formula & symmetry & case & functional & result & measured \\
\hline
NiPtHf$_{2}$Si$_{4}$ & Pm & +0.75% biaxial strain in the (001) plane & r2SCAN & cell parameter a 5.245 Å; cell length b 3.952 Å; c 5.705 Å; mass density 10.15 g cm⁻³; mean distance to the closest neighbouring atom 2.505 Å; shortest Hf nearest-neighbour distance 2.682 Å & - \\
cinnabar-type CdTe & P3121 & Ca substituting for Cd, 8.33% Ca & r2SCAN & cell parameter a 4.537 Å; c 10.59 Å; ⟨d⟩ from the doped site to its 4 NNs 3.130 Å; relative change in volume per atom 0.350 % & - \\
NdFeO3 & Pnma & - & vdW-DF-cx & cell parameter a 5.619 Å; cell length b 7.715 Å; c 5.407 Å & a = 5.578, b = 7.764, c = 5.455 Å (295 K, powder XRD, on the paper's own axes) \\
β2-ThNa$_{2}$F$_{6}$ & - & - & r2SCAN & cell parameter a 5.946 Å; c 3.838 Å & a = 5.99, c = 3.84 Å (β2-ThNa2F6 type) \\
BiHgCsF$_{6}$ & P312 & - & HSE06 & cell parameter a 6.294 Å; c 6.230 Å & - \\
ordered Ge$_{4}$RuAs$_{0.25}$P$_{3.75}$ & P1 & - & HSE06 & cell parameter a 8.887 Å; cell length b 9.459 Å; c 9.812 Å & - \\
Co$_{3}$CeB$_{2}$ & P6/mmm & - & HSE06+D3 & cell parameter a 5.127 Å; c 2.861 Å & a = 5.057 Å (298 K) \\
SnMn$_{3}$ & P6$_{3}$/mmc & - & PBE & cell parameter a 5.494 Å; c 4.391 Å & a = 5.66, c = 4.52 Å (Ni3Sn (D0_19) type, single-phase alloy near 21.4 at.% Sn, X-ray diffraction) \\
lead telluride (PbTe) & Cmcm & point defect $\mathrm{Bi_{Te}}$, 1 in 16 & PBEsol & cell parameter a 4.448 Å; cell length b 7.723 Å; c 7.826 Å; ⟨d⟩ from the doped site to its 6 NNs 3.194 Å; relative change in volume per atom -0.342 % & - \\
PbHf$_{5}$Se$_{8}$ & C2/m & -1% biaxial strain in the (100) plane & r2SCAN+rVV10 & cell parameter a 28.55 Å; cell length b 3.577 Å; c 6.289 Å; mass density 8.988 g cm⁻³; mean distance to the closest neighbouring atom 2.692 Å; shortest Se nearest-neighbour distance 2.616 Å & - \\
NiCoGe$_{4}$ & R-3m & - & r2SCAN & cell parameter a 3.979 Å; c 19.52 Å; mass density 7.598 g cm⁻³; mean distance to the closest neighbouring atom 2.421 Å; shortest Co nearest-neighbour distance 2.407 Å; maximum first-shell bond length around cobalt 2.427 Å & - \\
β-manganese monoboride & - & spins parallel & PBEsol & cell parameter a 5.359 Å; cell length b 2.960 Å; c 4.070 Å; mass density 6.765 g cm⁻³; mean distance to the closest neighbouring atom 1.968 Å & MnB (Pnma): a = 5.58, b = 2.98, c = 4.15 Å (room-temperature XRD, on the paper's own axes), density = 6.37 g/cm³ (X-ray density) \\
Nb$_{2}$HfSi$_{2}$C$_{5}$ & R3m & -1.5% biaxial strain in the (0001) plane & r2SCAN & cell parameter a 3.239 Å; c 42.08 Å; mass density 6.260 g cm⁻³; mean distance to the closest neighbouring atom 1.967 Å; shortest C nearest-neighbour distance 1.848 Å; maximum first-shell bond length around carbon 2.222 Å & - \\
In$_{11}$ZnAs$_{10}$Sb$_{2}$ & Fmm2 & - & r2SCAN & cell parameter a 8.652 Å; cell length b 8.701 Å; c 36.93 Å & - \\
Ga$_{2}$Pd$_{3}$Ba & P6/mmm & point defect $\mathrm{Zn_{Pd}}$, 1 in 18 & r2SCAN & cell parameter a 5.820 Å; c 3.954 Å; ⟨d⟩ from the doped site to its 8 NNs 2.717 Å; relative change in volume per atom 0.419 % & - \\
In$_{7}$As$_{5}$Sb$_{2}$ & I-4m2 & - & r2SCAN & cell parameter a 4.418 Å; c 43.54 Å & - \\
carbon ditelluride (CTe$_{2}$) & Pbcn & - & HSE06+D3 & cell parameter a 6.621 Å; cell length b 8.574 Å; c 8.172 Å; mass density 3.826 g cm⁻³; mean distance to the closest neighbouring atom 1.895 Å; shortest C nearest-neighbour distance 1.895 Å & - \\
SnGaYSi & P4/mmm & +3% biaxial strain in the (110) plane & r2SCAN & cell parameter a 4.345 Å; c 9.371 Å; mass density 5.739 g cm⁻³; mean distance to the closest neighbouring atom 2.897 Å; shortest Sn nearest-neighbour distance 3.003 Å; maximum first-shell bond length around tin 3.644 Å & - \\
In3Te4 & R-3m & Re substituting for In (site 2 of 2), 1 in 12 & r2SCAN+rVV10 & cell parameter a 4.287 Å; c 39.52 Å; ⟨d⟩ from the doped site to its 6 NNs 2.711 Å; relative change in volume per atom -3.397 % & - \\
C15 Pt$_{2}$La & - & - & BEEF-vdW & cell parameter a 7.916 Å & a = 7.781 Å (diffraction) \\
Cd$_{7}$S$_{3}$SeTe$_{3}$ & R3m & - & r2SCAN & cell parameter a 4.385 Å; c 75.36 Å; mass density 5.339 g cm⁻³; mean distance to the closest neighbouring atom 2.641 Å & - \\
AlCuNiZr & P-6m2 & - & r2SCAN & cell parameter a 4.143 Å; c 8.004 Å; mass density 6.713 g cm⁻³; mean distance to the closest neighbouring atom 2.523 Å & - \\
Sn$_{3}$Ni$_{10}$ & P6$_{3}$/m & point defect $\mathrm{Sb_{Sn}}$, 1 in 6 & r2SCAN & cell parameter a 7.010 Å; c 7.667 Å; ⟨d⟩ from the doped site to its 13 NNs 2.690 Å; relative change in volume per atom 0.042 % & - \\
NaAsS$_{2}$ & P2$_{1}$/c & - & optB86b-vdW & cell parameter a 5.785 Å; cell length b 11.405 Å; c 5.569 Å; lattice parameter β 90.72 ° & - \\